{"compound": "CdTmCsTe3", "space_group": "Cmcm", "method": "r2SCANh", "remark": "4f levels left out", "calculated smallest valence-to-conduction band separation at the same k-point [eV]": 2.45, "measured": "band gap 2.01 eV (orthorhombic)"}
{"compound": "SnLa2SrN4", "space_group": "Cmcm", "method": "DFT-r2SCAN", "calculated smallest valence-to-conduction band separation at the same k-point [eV]": 1.36, "bandgap calculated with spin–orbit coupling (SOC) [eV]": 0.78}
{"compound": "TeO3", "space_group": "Pnma", "method": "DFT-HSE06", "calculated smallest valence-to-conduction band separation at the same k-point [eV]": 2.88, "bandgap calculated with spin–orbit coupling (SOC) [eV]": 2.87, "calculated minimum direct band gap with spin-orbit coupling [eV]": 2.88, "measured": "TeO3 (VF3-type rhombohedral (phase I, beta-TeO3), R-3c): band gap 3.25 eV (powder)"}
{"compound": "half-Heusler HfRhSb", "space_group": "F-43m", "method": "GW (G0W0@r2SCAN)", "calculated smallest valence-to-conduction band separation at the same k-point [eV]": 2.05, "Z(VBM)": 0.78, "quasiparticle residue at the bottom of the conduction band": 0.76, "calculated minimum direct band gap with spin-orbit coupling [eV]": 2.03}
{"compound": "Sn3MgCl8", "space_group": "C222", "method": "DFT-HSE06", "calculated smallest valence-to-conduction band separation at the same k-point [eV]": 2.43, "bandgap calculated with spin–orbit coupling (SOC) [eV]": 2.27, "calculated minimum direct band gap with spin-orbit coupling [eV]": 2.30}
{"compound": "LaSbO3", "space_group": "R3m", "method": "DFT-HSE06", "calculated smallest valence-to-conduction band separation at the same k-point [eV]": 4.91, "bandgap calculated with spin–orbit coupling (SOC) [eV]": 4.75, "calculated minimum direct band gap with spin-orbit coupling [eV]": 4.89}
{"compound": "TiPbLiF6", "space_group": "Cc", "method": "DFT-HSE06", "calculated smallest valence-to-conduction band separation at the same k-point [eV]": 3.30, "bandgap calculated with spin–orbit coupling (SOC) [eV]": 3.17}
{"compound": "SiPN3", "space_group": "Cc", "method": "DFT-HSE06", "calculated smallest valence-to-conduction band separation at the same k-point [eV]": 5.51, "bandgap calculated with spin–orbit coupling (SOC) [eV]": 5.40}
{"compound": "Cd4Ba9Sb8Te", "space_group": "Imm2", "method": "DFT-HSE06", "calculated smallest valence-to-conduction band separation at the same k-point [eV]": 1.08}
{"compound": "PtAu2F8", "space_group": "P-1", "method": "DFT-HSE06", "calculated smallest valence-to-conduction band separation at the same k-point [eV]": 1.42, "bandgap calculated with spin–orbit coupling (SOC) [eV]": 1.41, "calculated minimum direct band gap with spin-orbit coupling [eV]": 1.45}
{"compound": "Ca10Si3O24S3F2", "space_group": "P-6", "method": "DFT-HSE06", "calculated smallest valence-to-conduction band separation at the same k-point [eV]": 6.36, "bandgap calculated with spin–orbit coupling (SOC) [eV]": 6.36}
{"compound": "V2K3Br2F5", "space_group": "I4/mmm", "method": "DFT-HSE06", "calculated smallest valence-to-conduction band separation at the same k-point [eV]": 4.29}
{"compound": "RuIn2BiO8", "space_group": "Cmmm", "method": "DFT-HSE06", "calculated smallest valence-to-conduction band separation at the same k-point [eV]": 1.57}
{"compound": "SnAl2ZnN4", "space_group": "I-4", "method": "DFT-r2SCAN", "calculated smallest valence-to-conduction band separation at the same k-point [eV]": 2.21}
{"compound": "CuAg2HF6", "space_group": "Pmn2_1", "method": "DFT-HSE06", "calculated smallest valence-to-conduction band separation at the same k-point [eV]": 0.56}
{"compound": "ScMg2AgS4", "space_group": "Cmmm", "method": "DFT-HSE06", "calculated smallest valence-to-conduction band separation at the same k-point [eV]": 2.79, "bandgap calculated with spin–orbit coupling (SOC) [eV]": 2.66}
{"compound": "Ba2Se3", "space_group": "I4_1md", "method": "DFT-HSE06", "calculated smallest valence-to-conduction band separation at the same k-point [eV]": 1.55, "bandgap calculated with spin–orbit coupling (SOC) [eV]": 1.54}
{"compound": "PdSiS3", "space_group": "Cmmm", "method": "DFT-HSE06", "calculated smallest valence-to-conduction band separation at the same k-point [eV]": 2.41}
{"compound": "InFe2I8", "space_group": "Cm", "method": "r2SCAN+U+rVV10", "calculated smallest valence-to-conduction band separation at the same k-point [eV]": 0.99, "bandgap calculated with spin–orbit coupling (SOC) [eV]": 0.69}
{"compound": "wurtzite LiBr", "space_group": "P63mc", "method": "DFT-HSE06", "calculated smallest valence-to-conduction band separation at the same k-point [eV]": 6.21, "measured": "LiBr (Fm-3m): band gap 7.9 eV"}
{"compound": "NdBaNaGe3O9", "space_group": "P2_12_12_1", "method": "DFT-HSE06", "remark": "4f levels left out", "calculated smallest valence-to-conduction band separation at the same k-point [eV]": 5.41}
{"compound": "ThPbTl2Se4", "space_group": "P2/m", "method": "DFT-HSE06", "calculated smallest valence-to-conduction band separation at the same k-point [eV]": 1.85, "bandgap calculated with spin–orbit coupling (SOC) [eV]": 1.17, "calculated minimum direct band gap with spin-orbit coupling [eV]": 1.58}
{"compound": "olivine-type SmNaGeO4", "method": "DFT-HSE06", "remark": "4f levels left out", "calculated smallest valence-to-conduction band separation at the same k-point [eV]": 5.54}
{"compound": "SnZn2SiP4", "space_group": "I-4", "method": "DFT-HSE06", "calculated smallest valence-to-conduction band separation at the same k-point [eV]": 2.17}
{"compound": "C19H24N4O2", "space_group": "P1", "method": "DFT-HSE06", "calculated smallest valence-to-conduction band separation at the same k-point [eV]": 4.94, "bandgap calculated with spin–orbit coupling (SOC) [eV]": 4.86}
{"compound": "SmNdO2Se", "space_group": "P3m1", "method": "DFT-HSE06", "remark": "4f levels left out", "calculated smallest valence-to-conduction band separation at the same k-point [eV]": 3.57}
{"compound": "SrMoSbO6", "space_group": "P-31c", "method": "r2SCAN+U", "calculated smallest valence-to-conduction band separation at the same k-point [eV]": 1.60, "bandgap calculated with spin–orbit coupling (SOC) [eV]": 1.56}
{"compound": "K2CdMnCl6", "space_group": "Fm-3m", "method": "DFT-HSE06", "calculated smallest valence-to-conduction band separation at the same k-point [eV]": 3.37}
{"compound": "MgTeO3", "space_group": "R-3", "method": "HSE06+D3", "calculated smallest valence-to-conduction band separation at the same k-point [eV]": 4.98, "ρ_calc [g cm⁻³]": 4.69, "ΔE vs. competing phases [meV per atom]": 39}
{"compound": "Zn2MgP2", "space_group": "P-3m1", "method": "GW (G0W0@r2SCAN)", "calculated smallest valence-to-conduction band separation at the same k-point [eV]": 2.23, "Z(VBM)": 0.77, "quasiparticle residue at the bottom of the conduction band": 0.79, "bandgap calculated with spin–orbit coupling (SOC) [eV]": 1.38, "calculated minimum direct band gap with spin-orbit coupling [eV]": 2.22}
{"compound": "rock-salt SrO", "space_group": "Fm-3m", "system": "structure relaxed at the r²SCAN level", "method": "G0W0@HSE06", "calculated smallest valence-to-conduction band separation at the same k-point [eV]": 6.20, "measured": "smallest direct gap 5.79 eV (at X, at an unstated temperature, by optical measurements, on a single crystal)"}
{"compound": "MnCdCl6", "space_group": "R-3m", "method": "r2SCAN+U+rVV10", "calculated smallest valence-to-conduction band separation at the same k-point [eV]": 1.31}